Calculated properties

triclinic NaFe4S4 (No. 1), element: Fe | PET-OMat, harmonic (on a structure that the potential relaxed and DFT didn't) | ratio of the lowest phonon gap's upper edge to its lower (1 if there is no gap) by a learned potential: 1.23 | zero-point energy by a learned potential: 48.1 meV per atom | vibrational entropy at 298 K by a learned potential: 230.4 J/(mol K) | harmonic heat capacity at 298 K by a learned potential: 193.5 J/(mol K) | mean frequency of Fe's vibrations by a learned potential: 253 cm⁻¹
orthorhombic InS (No. 58), element: In | PBEsol, harmonic, at constant volume | harmonic heat capacity at 298 K by PBEsol: 46.6 J/(mol K) [expt.: heat capacity = 11.502 cal/(mol K) (298 K)]
TaP (P-6m2) | PET-OMAD-S (machine-learned potential) | lowest optical phonon at the zone centre (negative if imaginary): 364.2 cm⁻¹ | mean linear thermal expansion coefficient at 300 K: 6.199 10⁻⁶/K | mean Grüneisen parameter at 300 K: 1.522 | heat capacity at constant pressure at 300 K: 43.78 J/(mol K) | entropy at 298.15 K: 50.18 J/(mol K)
hexagonal Zr3Cu4Ge2 (No. 189) | PBEsol, quasi-harmonic to first order, at constant pressure | heat capacity at constant pressure at 300 K by PBEsol: 216.9 J/(mol K)
antifluorite K2Te | PET-OMAD-S (machine-learned potential) | mean linear thermal expansion coefficient at 300 K: 24.13 10⁻⁶/K | mean Grüneisen parameter at 300 K: 1.050 | heat capacity at constant pressure at 300 K: 75.33 J/(mol K) | entropy at 298.15 K: 145.65 J/(mol K)
full-Heusler ScNi2Sn | PET-OMAD-S (machine-learned potential) | lowest optical phonon at the zone centre (negative if imaginary): 108.6 cm⁻¹ | mean linear thermal expansion coefficient at 300 K: 14.98 10⁻⁶/K | mean Grüneisen parameter at 300 K: 2.243 | heat capacity at constant pressure at 300 K: 97.60 J/(mol K) | entropy at 298.15 K: 141.00 J/(mol K)
Ag (Fm-3m) | PBEsol | mean linear thermal expansion coefficient at 300 K: 16.68 10⁻⁶/K | mean Grüneisen parameter at 300 K: 2.446 | heat capacity at constant pressure at 300 K: 25.31 J/(mol K) | entropy at 298.15 K: 41.20 J/(mol K) [expt.: linear thermal expansion coefficient = 18.9 10⁻⁶/K (298 K, CRC Handbook value), Grüneisen parameter = 2.4 (close-packed), heat capacity = 25.2 J/(mol K) (298 K), standard entropy = 10.2 cal/(mol K) (298 K, heat capacity integration)]
cubic PbCl2 (No. 225) | r2SCAN+rVV10, harmonic, at constant volume | harmonic heat capacity at 298 K by r2SCAN: 72.6 J/(mol K) [expt.: PbCl2 (Pnma): heat capacity = 18.5 cal/(mol K) (298 K)]
tetragonal RbLiSe (No. 129) | PBEsol | lowest optical phonon at the zone centre (negative if imaginary): 68.27 cm⁻¹ | mean linear thermal expansion coefficient at 300 K: 28.59 10⁻⁶/K | thermal expansion coefficient across the c axis at 300 K: 29.78 10⁻⁶/K | thermal expansion coefficient along the c axis at 300 K: 26.21 10⁻⁶/K | mean Grüneisen parameter at 300 K: 1.354 | heat capacity at constant pressure at 300 K: 72.51 J/(mol K)
cubic Y4MgCo6Ge6 (No. 229) | PET-OMAD, quasi-harmonic to first order, at constant pressure, on a structure that the potential relaxed and DFT didn't | heat capacity at constant pressure at 300 K by a learned potential: 403 J/(mol K)
damiaoite (PtIn2) | PBEsol | mean linear thermal expansion coefficient at 300 K: 11.25 10⁻⁶/K | mean Grüneisen parameter at 300 K: 1.933 | heat capacity at constant pressure at 300 K: 75.15 J/(mol K) | entropy at 298.15 K: 128.46 J/(mol K)
AlB2-type YB2 | PBEsol | lowest optical phonon at the zone centre (negative if imaginary): 355.9 cm⁻¹ | mean linear thermal expansion coefficient at 300 K: 5.913 10⁻⁶/K | thermal expansion coefficient across the c axis at 300 K: 5.142 10⁻⁶/K | thermal expansion coefficient along the c axis at 300 K: 7.455 10⁻⁶/K | mean Grüneisen parameter at 300 K: 1.206 | heat capacity at constant pressure at 300 K: 54.78 J/(mol K) [expt.: linear thermal expansion coefficient = 9.4 10⁻⁶/K (along a, 300 to 900 K), linear thermal expansion coefficient = 9.4 10⁻⁶/K (in the basal plane, 300 to 900 K), linear thermal expansion coefficient = 8.5 10⁻⁶/K (along c, 300 to 900 K)]
monoclinic HfZr2 (No. 12) | a learned potential, harmonic, on a structure that the potential relaxed and DFT didn't | ratio of the lowest phonon gap's upper edge to its lower (1 if there is no gap) by a learned potential: 1 | zero-point energy by a learned potential: 24.2 meV per atom | vibrational entropy at 298 K by a learned potential: 115.5 J/(mol K)
rhombohedral Ni3Se2 (R32) | PET-OMAD-S (machine-learned potential) | lowest optical phonon at the zone centre (negative if imaginary): 160.7 cm⁻¹ | mean linear thermal expansion coefficient at 300 K: 12.30 10⁻⁶/K | mean Grüneisen parameter at 300 K: 1.662 | heat capacity at constant pressure at 300 K: 117.85 J/(mol K) | entropy at 298.15 K: 148.25 J/(mol K)
tetragonal TbPd2Ge2 (No. 139) | PBEsol, harmonic, at constant volume | harmonic heat capacity at 298 K by PBEsol: 119.0 J/(mol K)
monoclinic Li4ZrTiN4 (No. 3) | PBEsol, quasi-harmonic to first order, at constant pressure, with the electrons' part, if any | heat capacity at constant pressure at 300 K by PBEsol: 179 J/(mol K)